Calculations on the (110) surface of ordered Mg0.2Cd0.8O (space group I4/mmm, #139) (thickness t = 4.6 Å) with HSE06 yield a calculated Eg of 1.36 eV.
Calculations on HoPO4 (space group I41/amd, #141) with r2SCAN+rVV10 yield an incompressibility of 166 GPa. Measurements on HoPO4 (I41/amd) find a bulk modulus of 152 GPa (zircon, single crystal, 300 K, high-pressure single-crystal XRD).